DFT results

r²SCAN+rVV10 gives amorphous Nb60Hf33Te7 oxide (remark: a learned potential made the glass) a mass density ρm of 5.91 g/cm³.
DFT-r2SCAN gives Bi2CaRh [#129] (remark: the magnetic order is undecided) a magnetic moment of 0.10 μ_B/atom.
DFT-HSE06 predicts that a Cu monovacancy in B2Cu2S3Se [#5] has a (0/−1) acceptor level above the valence band of 0.09 eV and a (0/−1) acceptor level below the conduction band of 2.48 eV.
r²SCAN with HSE06 band edges gives the Ge(111)/Fe5Si3 interface an n-type barrier height of 0.720 eV and a p-type barrier height of -0.0673 eV.
r²SCAN shifted to the HSE06 gap predicts that Bi2IrRhZr2 [#6] has a refractive index in the long-wavelength limit of 4.04, an electronic contribution to the dielectric constant of 16.4, a n(589 nm) of 4.93, a long-wavelength birefringence of 0.003, a birefringence (λ = 589 nm) of 0.031 and a direct absorption edge (α = 1 μm⁻¹) of 1.31 eV.
r²SCAN+rVV10 predicts that ScF3(100) on top of perovskite CaSnO3(010) has an interface separation energy of 1.85 J/m^2, a shortest interfacial contact distance of 2.11 Å and an interface dipole of 3.66 eV.
r²SCAN+rVV10 predicts that amorphous Al80B20 oxynitride with 24% N (remark: a learned potential made the glass) has a high-frequency dielectric constant of 2.98 and a zero-frequency dielectric constant of 7.76.
DFT-r2SCAN gives PtY [#221] a crystallographic density Dx of 11.17 g/cm³, an energy above the convex hull of competing phases of 77 meV/atom, a cohesive energy of 6.18 eV/atom and a N(EF) of 0.50 per eV per atom.
r²SCAN+rVV10 gives K6MnTe4 [#186] a cell volume per atom of 38.8 A^3/atom. As measured, it has a volume of 39.30 Å³/atom (diffraction).
HSE06+D3(BJ) predicts that C12H18Cd2Cl4N6Te2 [#2] (remark: without LO-TO splitting) has a highest-frequency Γ mode without LO–TO splitting of 3502 cm-1.
r²SCAN+U gives Ba3Fe2NbO9 [P-3m1] a n(Ba 5p) per atom summed over filled states of 5.9, an occupied Ba 5p band center relative to the Fermi level of -10.74 eV, a n(Fe 3d) per atom summed over filled states of 5.6, an occupied Fe 3d band center relative to the Fermi level of -6.31 eV, a n(Nb 4d) per atom summed over filled states of 2.6 and an occupied Nb 4d band center relative to the Fermi level of -4.12 eV.
r²SCAN with HSE06's shift predicts that Si74C20N6 glass (mass density 2.515 g cm⁻³) (remark: a learned potential made the glass; this method failed a lab check: refractive index) has a n at 633 nm of 3.675.